Laboratory data

According to lab measurements, Ir2Sr (C15, Fd-3m, 24 atoms per cell) has a conventional cell volume of 456.5 Å³. According to lab measurements, ErTl (CsCl type, Pm-3m, 2 atoms per cell) has a conventional cell volume of 50.82 Å³. According to lab measurements, K7Ta(SO4)6 (R-3, hexagonal axes, 114 atoms per cell) has a conventional cell volume of 1801 Å³. In the laboratory, BiPO4 (hexagonal, P3121, 18 atoms per cell) shows a conventional cell volume of 272.2 Å³. In the laboratory, YNi2 (MgCu2 type (C15), Fd-3m, 24 atoms per cell) shows a conventional cell volume of 371.4 Å³. According to lab measurements, Bi2Pt3Se2 (I213, 28 atoms per cell, powder X-ray diffraction) has a conventional cell volume of 612.7 Å³. In the laboratory, Tl2S (distorted anti-CdI2 type, R3, hexagonal axes, 81 atoms per cell) shows a conventional cell volume of 2342 Å³. In the laboratory, La3GaBr3 (Pm-3m, Z = 1, diffraction) shows a conventional cell volume of 224.2 Å³. According to lab measurements, PtBi2 (pyrite-type cubic (beta), Pa-3, Z = 4, diffraction) has a conventional cell volume of 301 Å³. According to lab measurements, Cr2B (Fddd, 48 atoms per cell, powder, X-ray diffraction) has a conventional cell volume of 463.8 Å³. In the laboratory, SiO2 (high tridymite (hexagonal), P63/mmc, Z = 4, high-temperature form, near 400 C, average structure) shows a conventional cell volume of 182.9 Å³. In the laboratory, La2Ni7 (P63/mmc, Z = 4, diffraction) shows a conventional cell volume of 544.4 Å³. In the laboratory, C8H4ClNOS (P-1, Z = 2, 93 K, diffraction) shows a conventional cell volume of 367.8 Å³. According to lab measurements, HgIn2S4 (Fd-3m, 56 atoms per cell) has a conventional cell volume of 1264 Å³. In the laboratory, LiPtF6 (R-3, hexagonal axes, Z = 3, 299 K, synchrotron powder XRD) shows a conventional cell volume of 298.8 Å³. In the laboratory, AgLa (CsCl type, Pm-3m, 2 atoms per cell) shows a conventional cell volume of 54.44 Å³.